Simulation summary

According to PBE0, zinc substituting for tin in rutile tin dioxide (P4_2/mnm, tetragonal) (remark: the host may rearrange around Zn_Sn(+2)) has a (2+/+) charge transition level above the VBM of 0.40 eV.
According to r2SCAN, ScNi9Al2 (P4/mmm, tetragonal) has an interband imaginary permittivity ε″ at 0.5 eV of 51, an interband imaginary permittivity ε″ at 0.75 eV of 54, an interband imaginary permittivity ε″ at 1 eV of 52, an interband imaginary permittivity ε″ at 1.25 eV of 41, an interband imaginary permittivity ε″ at 1.5 eV of 42 and an interband imaginary permittivity ε″ at 2 eV of 29.
According to HSE06, Ba2SrSiO5 (I4/mcm, tetragonal) has a theoretical E_gap of 4.88 eV.
At the r²SCAN+rVV10 level, the pentamolybdenum trisilicide (101)–AgMg (110) interface shows a work of separation W_sep of 2.49 J/m^2, a work of adhesion W_ad (at most 2γ_metal) of 2.18 J/m^2, a contact angle θ of 0 degrees and an interface distance d_int of 1.90 Å.
According to r²SCAN+rVV10, glassy Ta23.1Ge3.9Bi3O70 (remark: a learned potential made the glass) has a density (d) of 7.223 g/cm³, an elastic modulus (E) of 83.396 GPa, a mean cationic coordination number ⟨CN⟩ of 5.500, a bond length averaged over all bonds of 1.982 Å and a ΔE_f of -2.745 eV per atom.
According to r2SCAN, V5W2Cr (I4/mmm) has a density of states at the Fermi energy of 1.07 per eV per atom.
According to r2SCAN, Co2Pt7 (Fmmm) has an average atomic basin volume of cobalt from Bader analysis of 9.7 Å^3 and an average atomic basin volume of platinum from Bader analysis of 15.9 Å^3.
According to HSE06 with spin–orbit coupling, In0.5625Ga0.4375P/InP on InP(110) has a conduction band offset (InP relative to In0.5625Ga0.4375P) of 0.0351 eV, a valence band offset (In0.5625Ga0.4375P relative to InP) of 0.152 eV, a theoretical band gap E_g of In0.5625Ga0.4375P of 1.20 eV and a theoretical band gap E_g of InP of 1.38 eV.
At the r²SCAN+rVV10 level, Ba2N2S (C2/c, monoclinic) shows a band gap pressure coefficient of 4.0 meV/GPa, a theoretical slope of E_g versus the natural logarithm of volume of -0.19 eV, a theoretical dE_g^dir/d ln V of -0.23 eV, a volume dependence of the magnetic moment, ∂ln m/∂ln V of 0.34 and a bulk modulus B of 47.7 GPa.
According to r2SCAN, swedenborgite NaBe4SbO7 (0001) (outermost layer Sb, subsurface 4 O, from the bulk band edges) has an E_vac − E_CBM of 1.61 eV.
According to r2SCAN, copper chromium disulfide (CuCrS2) (R3m, rhombohedral) has a Néel transition temperature of 56 K, a mean-field critical temperature of 109 K, a Curie-Weiss temperature θ_CW of 85 K, a width of the magnon spectrum of 32 meV, a maximum spin wave speed c_max of 1.9 km s⁻¹ and a minimum spin-wave velocity of 0.86 km s⁻¹. Experimentally, CuCrS2 (R3m) has a Néel temperature of 39 K and a Curie-Weiss temperature of -118.5 K (for Cr, from the magnetic susceptibility, on a powder).
At the r²SCAN with HSE06 band edges level, an oxygen vacancy in La2SiO4Se (Pbcm, orthorhombic) (8e Wyckoff site, (x, y, z) = (0.23, 0.58, 0.03)) shows a (2+/0) charge transition level above the VBM of 0.82 eV, a (2+/0) charge transition level below the CBM of 2.93 eV, a (0/-) charge transition level above the VBM of 3.12 eV, a (0/-) charge transition level below the CBM of 0.64 eV, a (-/2-) charge transition level above the VBM of 3.25 eV and a (-/2-) charge transition level below the CBM of 0.50 eV.
At the N12 level, phosphorus substituting for tellurium in Cu2ZnSnSe3Te (Cm, monoclinic) (substituted fraction x = 1/4) (remark: doubtful: it includes the strain energy of another functional's geometry) shows a substitution energy E_sub of 0.56 eV.
At the r2SCAN level, Sc3Ni2Rh (P4/mmm) (remark: metallic, and in good metals electrons carry most of the heat) shows a κ_el at 300 K from the Wiedemann–Franz relation of 79 W/(m·K), a bulk-to-shear modulus ratio of 2.35, a longitudinal wave velocity of 5.67 km s⁻¹, a S-wave velocity V_S of 2.95 km s⁻¹, an average sound velocity of 3.31 km s⁻¹, a Debye temp. of 391 K and a κ_min of 1.0 W/(m·K).
According to r²SCAN+U, Ba3Fe2TcO9 (P-3m1) has a magnetic moment of 0.00 μB per atom.
At the r2SCAN level, a neutral gallium vacancy in Fe6Ga2B (P31m, trigonal) (calculated in a cell of 27 atoms) (remark: doubtful) shows a net magnetic moment of the simulation cell (spin only) of 46.46 μ_B.
According to a test of r²SCAN+U's magnetic order (no splitting calculated), RbNiCoF6 (Imma) (remark: not an altermagnet) has an average altermagnetic splitting ⟨ΔE⟩ from HSE06 of 0.000 eV.
According to r²SCAN+D3(BJ)-ATM, 6R-tantalum diselenide (P = 3 GPa) has a mean atomic volume of 20.8 Å³ per atom. In experiments on TaSe2 (P63/mmc) at ambient pressure, the volume is 21.75 Å³/atom (diffraction).
At the r2SCAN level, Ca3Mg2Au2P4 (P-3m1, trigonal) shows a PDOS(E_F) of calcium 3d orbitals per eV per atom of Ca of 0.007, a PDOS(E_F) of gold 5d orbitals per eV per atom of Au of 0.010 and a PDOS(E_F) of phosphorus 3p orbitals per eV per atom of P of 0.015.
At the r2SCAN level, Ba2IrPd3Sb4 (P-4m2, tetragonal) shows a PDOS(E_F) of barium 5d orbitals per eV per atom of Ba of 0.49, a PDOS(E_F) of iridium 5d orbitals per eV per atom of Ir of 1.20, a PDOS(E_F) of palladium 4d orbitals per eV per atom of Pd of 0.31, a PDOS(E_F) of antimony 5s orbitals per eV per atom of Sb of 0.055 and a PDOS(E_F) of antimony 5p orbitals per eV per atom of Sb of 0.50.
According to r2SCAN, Ca2MgMoN4 (Pmn2_1, orthorhombic) has an average Bader charge of Ca of 1.48 e, an average Bader charge of Mg of 1.70 e, an average Bader charge of Mo of 2.20 e and an average Bader charge of N of -1.72 e.
At the HSE06+D3 level, BiTeSe (C2/m, monoclinic) shows a 4ph share of the total scattering rate of heat-carrying phonons at 300 K (HSE06 phonon BTE) of 9.5 % and a phonon mean free path at 50% cumulative lattice thermal conductivity at 300 K (BTE, HSE06) of 10.4 nm.
At the strained cells' levels (r²SCAN, without spin-orbit coupling) level, MgHgCd2Se4 (I-42m, tetragonal) shows a deformation potential E_def of the valence band of 1.1 eV.
At the r²SCAN+rVV10 shifted to the HSE06 gap level, C10H7ClN4 (P-1, triclinic) shows a direct-transition absorption onset at α = 1 × 10⁴ cm⁻¹ of 3.98 eV, a theoretical onset energy in excess of the band gap E_g of 0.00 eV, a direct-transition absorption onset at α = 10 × 10⁴ cm⁻¹ of 4.01 eV, a direct absorption coefficient at 589 nm of 0.00 per μm and an ideal solar conversion efficiency of a 0.5 micron thick PV cell without phonon-assisted absorption of 0.0 %.